PBEsol gives ZrTi (space group P4/mmm) a mean linear thermal expansion coefficient at 300 K of 7.875 10⁻⁶/K, a mean Grüneisen parameter at 300 K of 1.137, a heat capacity at constant pressure at 300 K of 50.76 J/(mol K) and an entropy at 298.15 K of 79.36 J/(mol K). r2SCAN predicts that L12 Pd3Sn (space group Pm-3m) has a mean linear thermal expansion coefficient at 300 K of 13.49 10⁻⁶/K, a mean Grüneisen parameter at 300 K of 2.741, a heat capacity at constant pressure at 300 K of 99.60 J/(mol K) and an entropy at 298.15 K of 155.80 J/(mol K). As measured, Pd3Sn (Pm-3m) has a linear thermal expansion coefficient of 12.8 10⁻⁶/K (293 K). PBEsol predicts that LuAl (space group Pm-3m) has a mean linear thermal expansion coefficient at 300 K of 13.03 10⁻⁶/K, a mean Grüneisen parameter at 300 K of 1.521, a heat capacity at constant pressure at 300 K of 48.28 J/(mol K) and an entropy at 298.15 K of 72.56 J/(mol K). PBEsol gives ZnO (space group F-43m) a mean linear thermal expansion coefficient at 300 K of 3.121 10⁻⁶/K, a mean Grüneisen parameter at 300 K of 0.488, a heat capacity at constant pressure at 300 K of 40.18 J/(mol K) and an entropy at 298.15 K of 45.28 J/(mol K). In the lab, ZnO (P63mc) shows a Grüneisen parameter of 0.64 (298 K) and a standard entropy of 43.64 J/(mol K) (single crystal, 298.15 K, calorimetry). In the lab, ZnO (hexagonal, P63mc) shows a linear thermal expansion coefficient of 6.77 10⁻⁶/K (298 to 1273 K). In the lab, ZnO (zincite, P63mc) shows a heat capacity of 40.25 J/(mol K) (298 K). r2SCAN gives ruthenium (Ru) (space group Fm-3m) a mean linear thermal expansion coefficient at 300 K of 8.095 10⁻⁶/K, a mean Grüneisen parameter at 300 K of 2.733, a heat capacity at constant pressure at 300 K of 24.84 J/(mol K) and an entropy at 298.15 K of 32.03 J/(mol K). When Ru (P63/mmc) is measured, the linear thermal expansion coefficient is 6.7 10⁻⁶/K (polycrystal, 273 to 373 K), the heat capacity is 24.1 J/(mol K) (293 K) and the standard entropy is 29 J/(mol K) (298 K). PET-OMAD-S (machine-learned potential) gives Ga2AsP (space group Cm) a mean linear thermal expansion coefficient at 300 K of 5.721 10⁻⁶/K, a mean Grüneisen parameter at 300 K of 0.684, a heat capacity at constant pressure at 300 K of 91.08 J/(mol K) and an entropy at 298.15 K of 122.76 J/(mol K). In the lab, GaP0.5As0.5 (alloy, F-43m) shows a linear thermal expansion coefficient of 5.91 10⁻⁶/K (lattice constant measurements). LDA gives NaCl-type scandium monosulfide (ScS) a mean linear thermal expansion coefficient at 300 K of 11.41 10⁻⁶/K, a mean Grüneisen parameter at 300 K of 1.822, a heat capacity at constant pressure at 300 K of 45.80 J/(mol K) and an entropy at 298.15 K of 50.48 J/(mol K). r2SCAN predicts that Sc7Ti (space group P-6m2) has a mean linear thermal expansion coefficient at 300 K of 7.909 10⁻⁶/K, a mean Grüneisen parameter at 300 K of 0.822, a heat capacity at constant pressure at 300 K of 199.68 J/(mol K) and an entropy at 298.15 K of 270.32 J/(mol K). PBEsol gives CsCl-type TlY a mean linear thermal expansion coefficient at 300 K of 16.68 10⁻⁶/K, a mean Grüneisen parameter at 300 K of 1.931, a heat capacity at constant pressure at 300 K of 51.38 J/(mol K) and an entropy at 298.15 K of 99.12 J/(mol K). PBEsol predicts that MgCdAs4 (space group F222) has a mean linear thermal expansion coefficient at 300 K of 6.644 10⁻⁶/K, a mean Grüneisen parameter at 300 K of 0.514, a heat capacity at constant pressure at 300 K of 141.72 J/(mol K) and an entropy at 298.15 K of 221.04 J/(mol K). PET-OMAD-S (machine-learned potential) predicts that YGaSi2O7 (space group C2) has a mean linear thermal expansion coefficient at 300 K of 3.020 10⁻⁶/K, a mean Grüneisen parameter at 300 K of 0.514, a heat capacity at constant pressure at 300 K of 188.1 J/(mol K) and an entropy at 298.15 K of 179.3 J/(mol K). r2SCAN gives CuAgB2S4 (space group I-4) a mean linear thermal expansion coefficient at 300 K of 8.833 10⁻⁶/K, a mean Grüneisen parameter at 300 K of 1.319, a heat capacity at constant pressure at 300 K of 161.28 J/(mol K) and an entropy at 298.15 K of 186.56 J/(mol K). PET-OMAD-S (machine-learned potential) gives HgTl (space group Pm-3m) a mean linear thermal expansion coefficient at 300 K of 41.64 10⁻⁶/K, a mean Grüneisen parameter at 300 K of 2.579, a heat capacity at constant pressure at 300 K of 54.48 J/(mol K) and an entropy at 298.15 K of 135.82 J/(mol K). PET-OMAD-S (machine-learned potential) predicts that TiZnIr2 (space group P4/mmm) has a mean linear thermal expansion coefficient at 300 K of 9.585 10⁻⁶/K, a mean Grüneisen parameter at 300 K of 2.347, a heat capacity at constant pressure at 300 K of 95.88 J/(mol K) and an entropy at 298.15 K of 132.40 J/(mol K). r2SCAN predicts that magnesium selenide (MgSe) (space group Cmc21) has a mean linear thermal expansion coefficient at 300 K of 5.244 10⁻⁶/K, a mean Grüneisen parameter at 300 K of 0.545, a heat capacity at constant pressure at 300 K of 45.96 J/(mol K) and an entropy at 298.15 K of 64.44 J/(mol K). In experiments on MgSe (phase not stated), the standard entropy is 62.8 J/(mol K) (298 K). In experiments on MgSe (rock salt, Fm-3m), the heat capacity is 47.98 J/(mol K) (298 K). PET-OMAD-S (machine-learned potential) gives Ga4AsP3 (space group Cm) a mean linear thermal expansion coefficient at 300 K of 4.686 10⁻⁶/K, a mean Grüneisen parameter at 300 K of 0.588, a heat capacity at constant pressure at 300 K of 179.20 J/(mol K) and an entropy at 298.15 K of 232.64 J/(mol K). r2SCAN predicts that Nb3Pd (space group Pm-3n) has a mean linear thermal expansion coefficient at 300 K of 6.646 10⁻⁶/K, a mean Grüneisen parameter at 300 K of 1.665, a heat capacity at constant pressure at 300 K of 99.28 J/(mol K) and an entropy at 298.15 K of 143.40 J/(mol K). PET-OMAD-S (machine-learned potential) predicts that gallium antimonide (GaSb) (at 4 GPa) has a mean linear thermal expansion coefficient at 300 K of 2.200 10⁻⁶/K, a mean Grüneisen parameter at 300 K of 0.300, a heat capacity at constant pressure at 300 K of 47.26 J/(mol K) and an entropy at 298.15 K of 77.12 J/(mol K). Experiment gives GaSb (F-43m) at ambient pressure a Grüneisen parameter of 0.75 (high-temperature value, thermal expansion) and a standard entropy of 76.1 J/(mol K) (298 K). Experiment gives GaSb (cubic, F-43m) at ambient pressure a heat capacity of 47.8 J/(mol K) (300 K). Experiment gives GaSb (zincblende, F-43m) at ambient pressure a linear thermal expansion coefficient of 6.02 10⁻⁶/K (300 K). PET-OMAD-S (machine-learned potential) predicts that chalcopyrite CuGaS2 (space group I-42d) has a mean linear thermal expansion coefficient at 300 K of 7.655 10⁻⁶/K, a mean Grüneisen parameter at 300 K of 0.936, a heat capacity at constant pressure at 300 K of 90.40 J/(mol K) and an entropy at 298.15 K of 119.84 J/(mol K). Experimentally, it has a linear thermal expansion coefficient of 7.7 10⁻⁶/K and a heat capacity of 89.2 J/(mol K) (single crystal). PET-OMAD-S (machine-learned potential) predicts that Mg2PN3 (space group Cmc21) has a mean linear thermal expansion coefficient at 300 K of 4.106 10⁻⁶/K, a mean Grüneisen parameter at 300 K of 0.747, a heat capacity at constant pressure at 300 K of 97.20 J/(mol K) and an entropy at 298.15 K of 77.34 J/(mol K). r2SCAN gives chalcopyrite CuInSe2 (space group I-42d) a mean linear thermal expansion coefficient at 300 K of 8.226 10⁻⁶/K, a mean Grüneisen parameter at 300 K of 0.926, a heat capacity at constant pressure at 300 K of 96.32 J/(mol K) and an entropy at 298.15 K of 159.00 J/(mol K). In experiments on it, the linear thermal expansion coefficient is 6.6 10⁻⁶/K and the standard entropy is 158.2 J/(mol K) (298.15 K, adiabatic calorimetry). PET-OMAD-S (machine-learned potential) gives NaH (space group Fm-3m) (remark: doubtful) a mean linear thermal expansion coefficient at 300 K of 45.25 10⁻⁶/K, a mean Grüneisen parameter at 300 K of 1.428, a heat capacity at constant pressure at 300 K of 36.64 J/(mol K) and an entropy at 298.15 K of 39.32 J/(mol K). In experiments on it, the linear thermal expansion coefficient is 64 10⁻⁶/K (300 to 673 K), the heat capacity is 36.39 J/(mol K) (298 K) and the standard entropy is 40.02 J/(mol K) (298 K). PET-OMAD-S (machine-learned potential) predicts that Ti3GaC (space group Pm-3m) has a mean linear thermal expansion coefficient at 300 K of 6.200 10⁻⁶/K, a mean Grüneisen parameter at 300 K of 1.115, a heat capacity at constant pressure at 300 K of 103.80 J/(mol K) and an entropy at 298.15 K of 120.20 J/(mol K). r2SCAN gives akimotoite (magnesium metasilicate) (MgSiO3) (space group R-3) a mean linear thermal expansion coefficient at 300 K of 6.089 10⁻⁶/K, a thermal expansion coefficient across the c axis at 300 K of 5.278 10⁻⁶/K, a thermal expansion coefficient along the c axis at 300 K of 7.711 10⁻⁶/K, a mean Grüneisen parameter at 300 K of 1.315, a heat capacity at constant pressure at 300 K of 78.50 J/(mol K) and an entropy at 298.15 K of 51.95 J/(mol K). Measurements on MgSiO3 (R-3) find a linear thermal expansion coefficient of 8.13 10⁻⁶/K (298 to 876 K, X-ray cell volumes), a linear thermal expansion coefficient of 10 10⁻⁶/K (ilmenite, along c, 298 to 876 K), a heat capacity of 78 J/(mol K) (ilmenite, 300 K) and a standard entropy of 54.013 J/(mol K) (akimotoite, 298 K). Measurements on MgSiO3 (enstatite, Pbca) find a Grüneisen parameter of 1.23 (300 K). r2SCAN gives CuGa3P2Se2 (space group P-4m2) a mean linear thermal expansion coefficient at 300 K of 7.131 10⁻⁶/K, a mean Grüneisen parameter at 300 K of 0.936, a heat capacity at constant pressure at 300 K of 182.48 J/(mol K) and an entropy at 298.15 K of 245.28 J/(mol K). PBEsol gives B2 TiRu a mean linear thermal expansion coefficient at 300 K of 6.432 10⁻⁶/K, a mean Grüneisen parameter at 300 K of 1.681, a heat capacity at constant pressure at 300 K of 46.18 J/(mol K) and an entropy at 298.15 K of 52.24 J/(mol K). PBEsol gives Sc3Ag2Ir (space group P-3m1) a mean linear thermal expansion coefficient at 300 K of 12.13 10⁻⁶/K, a mean Grüneisen parameter at 300 K of 1.925, a heat capacity at constant pressure at 300 K of 149.04 J/(mol K) and an entropy at 298.15 K of 236.40 J/(mol K). PBEsol gives B2 PdIn a mean linear thermal expansion coefficient at 300 K of 17.20 10⁻⁶/K, a mean Grüneisen parameter at 300 K of 2.992, a heat capacity at constant pressure at 300 K of 51.42 J/(mol K) and an entropy at 298.15 K of 88.02 J/(mol K). PET-OMAD-S (machine-learned potential) predicts that MgBeSi2As4 (space group I-4) has a mean linear thermal expansion coefficient at 300 K of 4.020 10⁻⁶/K, a mean Grüneisen parameter at 300 K of 0.488, a heat capacity at constant pressure at 300 K of 172.40 J/(mol K) and an entropy at 298.15 K of 213.52 J/(mol K). PBEsol gives CuBS2 (space group I-42d) a mean linear thermal expansion coefficient at 300 K of 7.041 10⁻⁶/K, a mean Grüneisen parameter at 300 K of 1.152, a heat capacity at constant pressure at 300 K of 78.28 J/(mol K) and an entropy at 298.15 K of 81.16 J/(mol K). PBEsol predicts that B2 RuAl (space group Pm-3m) has a mean linear thermal expansion coefficient at 300 K of 7.903 10⁻⁶/K, a mean Grüneisen parameter at 300 K of 1.835, a heat capacity at constant pressure at 300 K of 45.88 J/(mol K) and an entropy at 298.15 K of 50.58 J/(mol K). PBEsol gives Ni3AuIn8 (space group Pm-3m) a mean linear thermal expansion coefficient at 300 K of 15.06 10⁻⁶/K, a mean Grüneisen parameter at 300 K of 1.968, a heat capacity at constant pressure at 300 K of 301.3 J/(mol K) and an entropy at 298.15 K of 492.6 J/(mol K).